Computed values

* P42/nmc Nb4O5(100) on F-43m GaP(110): r2SCAN+rVV10 with HSE06 band edges (remark: this method failed a lab check: a barrier's change between two metals on one substrate) electron barrier 1.14 eV, hole barrier 1.07 eV
* BaScCo4P4 (barium scandium cobalt phosphide) in #123: r2SCAN + spin-orbit coupling magnetic anisotropy constant -0.38 MJ/m³, magnetic anisotropy energy -0.091 meV per magnetic atom, spin magnetisation 0.19 T
* tetragonal rutile tin(IV) oxide, vacancy-H pair (V_Sn–H_i): HSE06 (remark: v_Sn–H_i can rearrange into a lower defect; shallow levels aren't counted) lowest stable charge -3 e
* Ba2BiNbO6 (barium bismuth niobium oxide) in #12, ε = +1.6% along [001], all other strain components zero: GW (G₀W₀@r2SCAN) computed smallest direct gap 3.003 eV; vs lab value: Ba2BiNbO6 (double perovskite, R-3): smallest direct gap 3.24 eV (film, UV-vis transmission and reflection)
* CaCd3O4 (calcium cadmium oxide) in #65: r2SCAN hole mass (along b) 0.49 m_e, hole mass (along c) 1.6 m_e, hole mass (along a) 1.6 m_e
* Ta2NbN3 in Cmcm: r2SCAN formation energy -1.27 eV/atom
* Heusler Ni2NbAl: r2SCAN lattice constant a 5.948 Å; vs lab value: a = 5.97 Å
* Ga8As7P in F-43m: r2SCAN specific heat at 300 K 0.333 J/(g K)
* Ag6PdF12 in R-3: r2SCAN nearest neighbours (Pd–F) 1.96 Å, nearest neighbours (Ag–F) 2.18 Å
* Al17O21N3 in #1, missing N atom (V_N), Wyckoff 1a (0.86, 0.09, 0.84), at the chemical potential limit that most favors the defect: r2SCAN with HSE06 band edges (remark: further charges may be stable) formation energy with Fermi level at valence band top (charge +3) -5.23 eV, formation energy with Fermi level at valence band top (charge +2) -3.87 eV, formation energy with Fermi level at valence band top (charge +1) -2.05 eV, formation energy with Fermi level at valence band top (charge 0) 3.40 eV, formation energy with Fermi level at valence band top (charge -1) 9.19 eV
* intermetallic Sr3Pt2Ga4 in #12: r2SCAN colour CIELAB (L*) 81, colour CIELAB (a*) 1, colour CIELAB (b*) 7, colour CIELAB (C*) 8
* ZrTaN3 (zirconium tantalum nitride) in #62: r2SCAN mean Bader charge (Zr) 2.34 e, mean Bader charge (Ta) 2.60 e, mean Bader charge (N) -1.65 e
* Mg2GaAs (magnesium gallium arsenide) in #8: r2SCAN formation energy -0.46 eV/atom
* B1 scandium monoselenide, -0.75% biaxial strain parallel to (110): HSE06 density of states within about 0.2 eV of the Fermi level 0.474 states/eV per atom, mean Fermi velocity 8.378 10⁵ m/s, energy relative to the unstrained cell 1.216 meV/atom, mean in-plane stress, positive in tension -1.284 GPa
* B3AsP2 in #9: r2SCAN bulk modulus 160 GPa
* Ca2Zr7O16 (calcium zirconium oxide) in #148, neutral missing O atom (V_O), 6c site (0, 0, 0.42), under O-rich conditions: r2SCAN formation energy 5.91 eV
* corundum (aluminum(III) oxide), Cl-F pair (Cl_O–F_O): HSE06 (remark: a lower state of Cl_O–F_O(+3) may be missing) binding energy (positive if they attract) (Cl_O(+1) + F_O(+1) + h⁺ → Cl_O–F_O(+3)) 0.25 eV
* P63/mmc Ti2AlC(0001) on F-43m AlSb(110): r2SCAN+rVV10 (remark: this method failed a lab check: work of separation) work of separation 2.67 J/m²
* CuBiSeTe in #166: B3LYP computed band gap 1.34 eV
* MgCrCl6 (magnesium chromium chloride) in #148: PBEsol elastic constant C13 22.54 GPa, elastic constant C33 71.12 GPa, elastic constant C44 25.02 GPa, largest spin moment on one atom 2.107 μB, Poisson's ratio (Hill average) 0.232, longitudinal speed of sound in a polycrystal 4.633 km/s
* TiTe5 (titanium telluride) in #63: r2SCAN+D4 net magnetic moment 0.00 μB/atom
* intermetallic ScMgPd4Ga2 in #123: r2SCAN interband ε2 (0.5 eV) 45, interband ε2 (0.75 eV) 15, interband ε2 (1 eV) 8.0, interband ε2 (1.25 eV) 5.7, interband ε2 (1.5 eV) 6.2, interband ε2 (2 eV) 10
* CaAuIn4 in Cmcm: r2SCAN formation energy -0.43 eV/atom
* K3(SeO4)F in #140: r2SCAN gap slope with pressure 75.2 meV/GPa, computed gap slope with log volume -2.39 eV, computed least direct gap slope with log volume -2.61 eV, hydrostatic bulk modulus 31.8 GPa